Computed values

r²SCAN run on Cu4 Pt7 Rh1 (space group P-3m1) finished: volume per atom = 14 Å³ per atom
SevenNet-l3i5 (machine-learned potential) run on Ce2 Li1 O6 Ru1 (space group C2/m) finished: volume per atom = 12 Å³ per atom
r2SCAN+rVV10 run on La3 Li4 Sb4 (space group Immm) finished: volume per atom = 25 Å³ per atom
r2SCAN+rVV10 run on Li6 O7 Si2 (space group P-42_1m) finished: volume per atom = 9 Å³ per atom; vs experimental value: volume 9.68 Å³/atom (diffraction)
PET-OMat-S (machine-learned potential) run on kesterite-type Cu2ZnGeS4 finished: volume per atom = 19 Å³ per atom
r²SCAN run on V2RuGe (space group P21/m) finished: volume per atom = 13 Å³ per atom
r²SCAN run on Cr1 Cu1 S4 Sn1 (space group Imma) finished: volume per atom = 19 Å³ per atom
r²SCAN run on YOF (space group P21/c) finished: volume per atom = 14 Å³ per atom; vs experimental value: YOF (R-3m): volume 13.10 Å³/atom (diffraction)
r²SCAN run on Ga3 Ge2 Sc3 Zn1 (space group P-62m) finished: volume per atom = 18 Å³ per atom
PBEsol+D3(BJ) run on C1 O2 (space group P4_2/mnm) finished: volume per atom = 15 Å³ per atom; vs experimental value: C1 O2 (Pa-3): volume 14.82 Å³/atom (150 K, diffraction)
r²SCAN run on HfTaGe (space group P4/nmm), at 5 GPa finished: volume per atom = 18 Å³ per atom
PBEsol run on As2 Co1 La1 (space group P4/nmm) finished: volume per atom = 19 Å³ per atom